Calculated properties

Formula & Space group & System & Functional & Remark & Result & expt. \\
\hline
yttrium aluminum silicide (YAlSi) & Cmcm, #63 & - & DFT (r2SCAN) & - & shear modulus μ 68.8 GPa; Young's modulus E 166 GPa; Poisson coefficient 0.20; density 4.07 g cm⁻³; B 93.6 GPa; universal anisotropy index A^U 0.23 & - \\
strontium copper arsenide (SrCuAs) & P6$_3$/mmc, #194 & - & DFT (r2SCAN) & without LO-TO splitting & ω$_{max}$(Γ) 199 cm^-1 & - \\
intermetallic Hf$_2$RuPd & Fm$\bar{3}$m, #225 & - & DFT (r2SCAN) & - & N(E$_F$) 0.71 per eV per atom & - \\
In2MoO6 & P42/mnm & O vacancy, site 4f at 0.28 0.28 0 & r2SCAN with HSE06 band edges & further charges may be stable & emission bandwidth at room temperature for hole capture by a center of charge +1 0.56 eV & - \\
AgZrO(AsO$_4$) & C2/c, #15 & - & DFT (r2SCAN) & - & convex hull distance ΔE$_{hull}$ 27 meV atom⁻¹; E$_{coh}$ 5.23 eV per atom; density 5.24 g cm⁻³ & - \\
Cl & P2$_1$/c, #14 & at 3 GPa & DFT (LDA) & without LO-TO splitting & ω$_{max}$(Γ) 427 cm^-1 & Cl (Cmce) at ambient pressure: highest zone-centre phonon 540 cm⁻¹ (15 K, Raman spectroscopy) \\
titanium tungsten silicide (Ti$_2$WSi$_2$) & P4/mbm, #127 & - & DFT-PBEsol & - & volume per atom 14.4 A^3/atom & - \\
titanium palladium nickel germanide (TiPd$_4$Ni$_3$Ge$_4$) & P$\bar{4}$2m, #111 & (001) face, film 19.2 angstroms in thickness & HISS & doubtful: it includes the strain energy of another functional's geometry & surface energy per unit area 0.92 J m-2 & - \\